Within r²SCAN, BaAl4 (I4/mmm) is found to have an energy of formation of -0.3 eV per atom. In experiments on it, the formation enthalpy is -28 kcal/mol (298 K). SiSe2 (I-42d) was studied in r²SCAN, where its energy of formation equals -0.5 eV per atom. In experiments on SiSe2 (Ibam), the formation enthalpy is -180 kJ/mol, or -0.61 eV/atom (298 K, thermochemical tables). Within r²SCAN, ZrCu2Ge2 (#139) is found to have an energy of formation of -0.3 eV per atom. Within r2SCAN+rVV10, Sr8PtGa2 (#12) is found to have an energy of formation of -0.3 eV per atom.